Simulation summary

- LaAuSb [No. 194]: DFT (PBEsol) volume 26 Å³ per atom [experiment: volume 26.13 Å³/atom (295 K, diffraction)]
- CsSnAs [No. 12]: HSE06 hybrid DFT calculated least direct gap 0.31 eV, calculated band gap with spin-orbit coupling 0.30 eV, calculated least direct gap with spin-orbit coupling 0.30 eV
- copper(II) tungstate [No. 2]: HSE06 hybrid DFT calculated least direct gap 3.93 eV, calculated band gap with spin-orbit coupling 3.90 eV [experiment: CuWO4 (phase not stated): band gap 2.3 eV (approximate, n-type)]
- NiPtIrO₆ [No. 163]: r2SCAN+U energy of formation -0.8 eV per atom
- cubic perovskite TlCaF₃: MS1 onset of strong absorption (10 per μm) 4.995 eV, reflectance at 589 nm 7.232 %, refractive index at 589 nm 1.736, extinction coefficient at 589 nm 0.000, refractive index at 193 nm 1.986, extinction coefficient at 193 nm 0.900
- Pb₃Hf₂S₇ [No. 36]: a fit to the RPA's screening (on r2SCAN's bands) inverse range of the screening 1.24 Å⁻¹
- CsNb(PO₄)₂ [No. 12]: r2SCAN meta-GGA electronic permittivity 2.98, ionic permittivity 6.91, refractive index 1.73, birefringence 0.130, reflectance below the gap 0.071, electronic polarisability 19.3 Å³ per formula unit
- SrRhF₆ [No. 148]: HSE06 hybrid DFT sizes of the largest moments within atomic spheres (Rh) 0.63 μB
- delafossite AgAlO2 [R-3m], at 3 GPa: r2SCAN meta-GGA shear modulus (Hill average) 62.94 GPa, Young's modulus (Hill average) 169.9 GPa, elastic constant C11 341.7 GPa, elastic constant C12 98.35 GPa, elastic constant C13 76.25 GPa
- AlVMoO₇ [No. 62]: r2SCAN meta-GGA mean on site force constant (Al) 292 N/m, mean on site force constant (V) 684 N/m, mean on site force constant (Mo) 1035 N/m, mean on site force constant (O) 294 N/m
- BaLa2S4 [I-42d]: r2SCAN+rVV10 distance to the next valence band 0.00 eV
- Fr₂AgCmCl₆ [No. 225]: r2SCAN+rVV10 electrons per atom (filled shells, Ag 4d) 9.9, band centre from the valence band top (filled shells, Ag 4d) -1.72 eV, electrons per atom (filled shells, Cm 6d) 1.8, electrons per atom (filled shells, Cm 5f) 7.1, band centre from the valence band top (filled shells, Cm 5f) -2.00 eV, electrons per atom (filled shells, Cl 3p) 5.5
- TiRhAu₄ [No. 8]: r2SCAN meta-GGA states at Fermi level with spin-orbit coupling 0.61 per eV per atom
- V₅Te₈ [No. 12]: r2SCAN+rVV10 resistivity times mean free path along worst axis 118 ×10⁻¹⁶ Ω m², spin polarisation of current -33 %
- Mg₃TeSe₂ [No. 9], V_Te defect: r2SCAN+rVV10 with HSE06 band edges (remark: further charges may be stable) zero phonon line (hole capture at charge 0) 1.68 eV, mean phonon energy (hole capture at charge 0) 24 meV, classical barrier to nonradiative capture (hole capture at charge 0) 0.09 eV
- PaO₂Br [No. 63]: r2SCAN+rVV10 mean electron mass 16.00 electron masses
- tetragonal silicon disulfide [No. 122], S_Si defect: r2SCAN with HSE06 band edges zero phonon line (hole capture at charge -1) 2.32 eV, relaxation energy (hole capture at charge -1) 0.86 eV, mean phonon energy (hole capture at charge -1) 26 meV, lower bound on the Huang Rhys factor (hole capture at charge -1) 32.7, classical barrier to nonradiative capture (hole capture at charge -1) 0.63 eV, emission peak if radiative (hole capture at charge -1) 1.47 eV
- Mg₃Ni₂Al [No. 227]: r2SCAN meta-GGA highest phonon energy 44 meV
- baddeleyite-type hafnium dioxide, Mg_Hf-Ta_Hf associate: HSE06 hybrid DFT (remark: the host may rearrange around Mg_Hf–Ta_Hf(+1)) binding energy (positive if they attract) (Mg_Hf(0) + Ta_Hf(+1) → Mg_Hf–Ta_Hf(+1)) 0.20 eV
- Hf3NbC4 [R-3m]: r2SCAN meta-GGA shear modulus 206 GPa, Young's modulus 490 GPa, Poisson ratio 0.19, density 11.6 g/cm³, hydrostatic bulk modulus 262 GPa, universal anisotropy index 0.02
- Sr₂AlOsO₆ [No. 225]: r2SCAN meta-GGA energy above hull 0.0 meV/atom, cohesive energy 5.86 eV/atom, density 7.06 g/cm³, formation energy with spin-orbit coupling -2.628 eV/atom
- Ag₃FeBr₆ [No. 4]: r2SCAN+U+rVV10 calculated least direct gap 0.96 eV
- ZnPo [F-43m]: HSE06+D3 calculated band gap 0.6 eV
- Ca2LaNbO6 [Pc], W on Nb's site: r2SCAN with HSE06 band edges unpaired electrons (charge +1) 0.00, unpaired electrons (charge 0) 1, unpaired electrons (charge -1) 2
- CaAu₂F₈ [No. 124]: HSE06 hybrid DFT calculated band gap 4.3 eV
- RbCuWO4 [I-4], +3% biaxial strain in the (001) plane: AM05 volume 20 Å³ per atom
- alpha-aluminium oxide, N_O-V_Al associate: PBE0 (remark: N_O–v_Al(-4) may not be converged; N_O–v_Al can rearrange into a lower defect; v_Al can rearrange into a lower defect) binding energy (positive if they attract) (N_O(-1) + v_Al(-3) → N_O–v_Al(-4)) -1.21 eV
- Ta₂Ni on a ZnO (0001) substrate: r2SCAN with HSE06 band edges (remark: this method failed its lab check) electron barrier -0.86 eV, hole barrier 3.36 eV
- Ba6SbP3 [P21/m]: r2SCAN+rVV10 shear modulus 12 GPa, Young's modulus 32 GPa
- Mg₂ZnAl [No. 38]: r2SCAN meta-GGA interband ε2 (3 eV) 8.1, interband ε2 (5 eV) 1.5
- orthorhombic perovskite calcium zirconium oxide: HSE06 hybrid DFT volume 13 Å³ per atom [experiment: volume 12.87 Å³/atom (diffraction)]
- charge-ordered BaYCo₂O₅: r2SCAN meta-GGA nearest neighbours (Co–O) 1.81 Å, nearest neighbours (Y–O) 2.40 Å, nearest neighbours (Ba–O) 2.75 Å